Y4Al4O11 (space group P1) was studied in HSE06, where its calculated smallest direct gap equals 3.01 eV and its calculated fundamental gap including spin–orbit effects equals 2.77 eV. hexagonal YTlSSe (space group P6̄m2) (-3.6% uniaxial strain along [0001]) was studied in LDA, where its lowest zone-center optical phonon frequency (negative if imaginary) equals 42.14 cm⁻¹. orthorhombic Ag₂SiSe₃ (space group Cmc2₁) was studied in r2SCAN and r2SCAN+rVV10, where its high-frequency relative permittivity equals 7.59, its ionic dielectric constant ε_ion equals 2.91, its refractive index (RI) equals 2.76, its double refraction equals 0.165, its electronic zero-frequency reflectivity R(0) equals 0.219 and its electronic polarizability α_e equals 23.8 Å³ per formula unit. Within r2SCAN+U, monoclinic BaMoF₅ (barium molybdenum fluoride) (space group C2/c) is found to have a Pugh ratio (K/G) of 3.39, a longitudinal speed of sound of 4.39 km/s, a sound velocity v_T (shear mode) of 2.02 km/s, a mean sound velocity v_m of 2.28 km/s, a T_D of 251 K and a κ_L,min of 0.65 W/(m·K). MnAu8Zn2 (space group C2/m) was studied in r2SCAN, where its mean Mn Bader volume equals 11.1 Å³, its mean Au Bader volume equals 18.8 Å³ and its mean Zn Bader volume equals 11.2 Å³. Within PBEsol, Ta2Li (space group P21/m) (at 5 GPa) is found to have a N(E) within ~0.2 eV of E_F of 0.921 states/eV per atom. Within r2SCAN+rVV10, monoclinic Rb₃Ca₂PaS₆ (rubidium calcium protactinium sulfide) (space group C2/m) is found to have a calculated smallest direct gap of 2.45 eV and a calculated fundamental gap including spin–orbit effects of 2.33 eV. Measurements on Lu2(CN2)3 (R-3c) find a volume of 15.13 Å³/atom (293 K, diffraction). Within r2SCAN, rhombohedral Lu₂(CN₂)₃ (space group R3̄c) is found to have an average volume per atom of 15.2 Å^3/atom. Within HSE06, W(Hf)-Al(Zr) in HfZrO₄ (hafnium zirconium oxide) (space group Pc) (an ordered alloy) is found to have a complex binding energy for Fermi energy at mid-gap (positive if bound) of 0.67 eV and a complex binding energy for neutral defects (positive if bound) of 2.79 eV. Within r2SCAN+rVV10, orthorhombic Cs₅Nb₂S₄Cl₉ (space group Immm) is found to have a shear modulus μ of 8.7 GPa, a Young modulus of 22.7 GPa, a Poisson's ratio of 0.30, a density of 3.58 g/cm^3, a bulk modulus of 18.4 GPa and an A_U of 0.74. The V(Sb) defect in CuAu-I-type Ga₂SbAs (in the growth that favours it most) was studied in r2SCAN+rVV10 with HSE06 band edges (remark: further charges may be stable), where its formation energy (E_F = E_g/2) equals 1.80 eV. Within r2SCAN, orthorhombic In-Ga compound In₃Ga₈ (space group Immm) is found to have a volume-normalized absorption cross section of a small nanosphere in water (400–700 nm) of 6.6 μm²/μm³ and a volume-normalized absorption cross section of a small nanosphere in water (700–1350 nm) of 2.3 μm²/μm³. SnCdTe2 (space group P3m1) was studied in LDA, where its lowest zone-center optical phonon frequency (negative if imaginary) equals 16.74 cm⁻¹. The (110) surface of Ag3PdF7 (space group Cm) (ending in F over Ag, F and F, from the bulk band edges) was studied in HSE06, where its surface ionisation energy equals 7.34 eV. Zn2Hg2SeTe3 (space group P3m1) was studied in r2SCAN, where its average volume per atom equals 30.5 Å^3/atom. hexagonal Ba-Au-In compound Ba₂Au₃In₆ (space group P6̄2m) was studied in r2SCAN, where its bare conduction-electron plasma energy E_p equals 3.46 eV, its smallest principal value of unscreened ħω_p equals 2.98 eV, its lowest volume plasmon energy E_p equals 10.31 eV, its plasmonic quality factor −ε_1/ε_2 at 633 nm equals 0.27, its opaque-surface solar absorptance α_sol equals 37 % and its visible light transmittance of a 10 nm film equals 26 %. cubic SrMn₄F₁₂ (strontium manganese fluoride) (space group Im3̄m) was studied in r2SCAN+U, where its saturation magnetisation μ_0M_s equals 0.82 T and its spin polarization P at the Fermi energy equals 100 %. Within r2SCAN shifted to the HSE06 gap, tetragonal CaCuN (calcium copper nitride) (space group P4₂/mmc) is found to have a calculated E_onset − E_g of 0.07 eV, a photon energy at which the direct absorption coefficient reaches 10 μm⁻¹ of 1.75 eV, an α_direct at λ = 589 nm of 20 per μm and an ideal solar cell efficiency for a 0.5 μm thick absorber with direct absorption only of 30.7 %. Within r2SCAN+rVV10+SOC, tetragonal SnCd₄Se₅ (tin cadmium selenide) (space group I4̄) (+3% biaxial strain in the (001) plane, other dimensions held) is found to have a calculated E_g of 1.46 eV. orthorhombic LuRu₂GaC (lutetium ruthenium gallium carbide) (space group Cmcm) was studied in HSE06, where its calculated E_g equals 0.00 eV. cubic Rb₂AgFeF₆ (rubidium silver iron fluoride) (space group Fm3̄m) was studied in r2SCAN+U, where its minimum iron–fluorine bond distance d_min equals 1.94 Å, its minimum silver–fluorine bond distance d_min equals 2.39 Å and its minimum rubidium–fluorine bond distance d_min equals 3.07 Å. Within r2SCAN, hexagonal Mo₂Mn₃Si (molybdenum manganese silicide) (space group P6₃/mmc) is found to have a bulk modulus B_0 of 190 GPa. Within r2SCAN, BaMoON2 (space group C2221) is found to have an occupation n_2p per N atom of 4.1 and a N 2p-band center vs. VBM (occupied states) of -2.48 eV. Within HSE06+D3, monoclinic GeCl₃F₃Si (space group C2/m) (at 3 GPa) is found to have a calculated E_g of 6.34 eV. In the lab, K (Im-3m) shows a C44 of 1.9 GPa (cubic, single crystal, 298 K, adiabatic). K (space group Im-3m) was studied in vdW-DF2 (remark: from a calculation that gave no moduli), where its C44 equals 2.5 GPa and its C66 equals 2.5 GPa. When YbRh2Si2 (I4/mmm) is measured, the band gap is 0 eV (a metal, no gap). Within r2SCAN, YbRh2Si2 (space group I4/mmm) is found to have a calculated fundamental gap including spin–orbit effects of 0.00 eV. Na2AgCuCl4 (space group Pmn21) was studied in r2SCAN+rVV10, where its ⟨q_Bader⟩(Na) equals 0.89 e, its ⟨q_Bader⟩(Ag) equals 0.57 e, its ⟨q_Bader⟩(Cu) equals 0.61 e and its ⟨q_Bader⟩(Cl) equals -0.74 e. The (111) surface of Ti4ZnGa3 (space group Fmmm) (ending in half a plane of Zn over Ti) was studied in r2SCAN, where its Zn surface-atom displacement along the outward normal, referenced to the slab center equals -0.14 Å. Within r2SCAN+rVV10, orthorhombic CsMnSbS₃ (space group Cmcm) is found to have a minimum manganese–sulfur bond distance d_min of 2.37 Å, a minimum antimony–sulfur bond distance d_min of 2.76 Å and a minimum cesium–sulfur bond distance d_min of 3.52 Å. hexagonal La₃PdGa₃Ge₂ (lanthanum palladium gallium germanide) (space group P6̄2m) was studied in r2SCAN, where its Fermi-level density of states equals 0.40 per eV per atom. The Fe(Cu) defect in monoclinic Cu₂CdGeSe₃S (space group Cm) was studied in r2SCAN with HSE06 band edges, where its number of unpaired electrons per defect of charge +1 equals 4 and its number of unpaired electrons per defect of charge 0 equals 3. ScV2Ru5B2 (space group Cmmm) was studied in r2SCAN, where its Fermi-level density of states equals 0.51 per eV per atom.